{"formula": "Na4Li11Nb5O20", "sg": "P2/c", "xc": "HSE06", "volume [Å³ per atom]": 10}
{"formula": "Sn2P2S6", "sg": "Cc", "xc": "r2SCAN+rVV10", "volume [Å³ per atom]": 25, "experiment": "Sn2P2S6 (P21/c): volume = 22.66 Å³/atom (diffraction)"}
{"formula": "marcasite LiO2", "sg": "Pnnm", "xc": "r2SCAN+rVV10", "net moment [μB per atom]": 0.0}
{"formula": "perovskite KMgF3", "case": "9 GPa", "xc": "PBEsol", "remark": "without LO-TO splitting", "top optical phonon [cm⁻¹]": 585, "experiment": "KMgF3 (Pm-3m): highest zone-centre phonon = 457 cm⁻¹ (at room temperature, by far-infrared reflectivity, on a single crystal)"}
{"formula": "hexagonal close-packed Al", "xc": "EAM (force field)", "volume [Å³ per atom]": 17, "experiment": "Al (Fm-3m): volume = 16.60 Å³/atom (diffraction)"}
{"formula": "Cr3CNCl2", "sg": "R3m", "xc": "r2SCAN+rVV10", "density [g/cm³]": 4.65, "energy above competing phases [meV/atom]": 68, "cohesive energy [eV/atom]": 4.60}
{"formula": "AlB2-type ZrB2", "sg": "P6/mmm", "xc": "PBEsol", "lattice constant a [Å]": 3.157, "lattice constant c [Å]": 3.506, "density [g/cm³]": 6.191, "mean distance to the nearest neighbour [Å]": 2.058, "mean distance from Zr to its 12 nearest neighbours [Å]": 2.529, "experiment": "a = 3.2, c = 3.5 Å (hexagonal), density = 6.1 g/cm³ (hexagonal, hP3)"}
{"formula": "Ca4ScRh6P6", "sg": "Im-3m", "xc": "a learned potential, quasi-harmonic to first order, on a structure that the potential relaxed and DFT didn't", "mean linear thermal expansion at 300 K by a learned potential [10⁻⁶/K]": 9.7, "mean linear thermal expansion from 300 to 1000 K by a learned potential [10⁻⁶/K]": 10.4, "mean Grüneisen parameter at 300 K by a learned potential": 1.68, "thermal pressure coefficient at 300 K by a learned potential [MPa/K]": 3.83, "thermal expansion along a at 300 K by a learned potential [10⁻⁶/K]": 9.7, "thermal expansion along b at 300 K by a learned potential [10⁻⁶/K]": 9.7}
{"formula": "Li2Ga2Te3S", "sg": "C2", "xc": "r²SCAN", "net moment [μB per atom]": 0.0}
{"formula": "hexagonal YPO4", "xc": "r²SCAN", "density [g/cm³]": 3.58, "energy above competing phases [meV/atom]": 50, "cohesive energy [eV/atom]": 6.40, "experiment": "YPO4 (xenotime (zircon type), I41/amd): density = 4.307 g/cm³ (299 K, X-ray density, X-ray diffraction)"}
{"formula": "Bi2Sb4Se6Te3", "sg": "C2/m", "case": "2D form, number of layers: 1", "xc": "PBE+D3(BJ)", "cleavage energy [J/m²]": 0.4}
{"formula": "Hg2ZnTe2I2", "sg": "P1", "xc": "r2SCAN+rVV10", "volume [Å³ per atom]": 35}